DFT results

the (11-20) CdHgTe2 surface (P3m1) (6.9 Å slab) was studied in PBE+D3(BJ), where its E_vac − E_VBM equals 5.19 eV.
Within DFT (r2SCAN), Y2AlTaO7 (P2_1) is found to have a mass density of 6.45 g/cc, a formation energy ΔE_cp relative to the most competing phases of 68 meV per atom and an atomisation energy per atom of 7.14 eV atom⁻¹.
Within DFT-PBEsol, marcasite-type FeP2 (Pnnm) is found to have a volume per atom of 12.3 Å³/atom.
cadmium metaarsenate (CdAs2O6) (P-31m) (+2.25% strain along [0001], no Poisson relaxation) was studied in DFT (LDA), where its E_strained − E_unstrained equals 2.998 meV per atom and its uniaxial normal stress (compression negative) equals 3.853 GPa.
Within r2SCAN+rVV10 fit to orders, CsFeO2 (I-42d) (transition: Néel) is found to have a θ_CW (fit to energies of magnetic configurations) of -2187 K, a magnon bandwidth from energy mapping of 201 meV and a magnon velocity from energy mapping of 63.5 km/s.
K5Mo3Re8O31 (Amm2) was studied in DFT (r2SCAN) (remark: the magnetic order is undecided), where its maximum magnetic moment on an individual atom equals 0.27 μB, its net magnetization equals 0.03 T and its abs((N_↑ − N_↓)/(N_↑ + N_↓)) at E_F equals 6 %.
InReO4 (I4_1/a) was studied in DFT (r2SCAN), where its volume per atom equals 17.5 Å³/atom.
ScInN2 (R-3m) was studied in DFT (LDA), where its ΔE_f equals -1.12 eV atom⁻¹.
In the lab, TmNiSb (F-43m) shows a band gap of 0.26 eV (polycrystal, 97% dense, Arrhenius fit of the intrinsic resistivity above 750 K). half-Heusler TmNiSb was studied in DFT-PBE (remark: 4f levels left out), where its calculated E_g equals 0.26 eV.
CaGa2 (P63/mmc) was studied in MACE-MPA-0 (machine-learned potential), where its volume per atom equals 21.2 Å³/atom.
Within DFT (r2SCAN), Zr2B2S (P6_3/mmc) is found to have a ρ_ph(300 K) along the best-conducting direction (r2SCAN) of 8.89 micro-ohm cm, a ratio of the largest to the smallest principal resistivity calculated with r2SCAN of 2.53, a phonon contribution to the resistivity at 77 K (Ziman formula, r2SCAN meta-GGA) of 0.75 micro-ohm cm, a phonon-limited temperature coefficient of resistivity α (r2SCAN, 300 K) of 0.46 % per K, a τ_Drude (300 K, r2SCAN) of 40.1 fs and an intraband plasma energy at the r2SCAN level of 3.31 eV.
Experimentally, ZrH2 (I4/mmm) has a volume of 9.25 Å³/atom (diffraction). δ-ZrH2 (Fm-3m) was studied in DFT (r2SCAN), where its volume per atom equals 9.2 Å³/atom.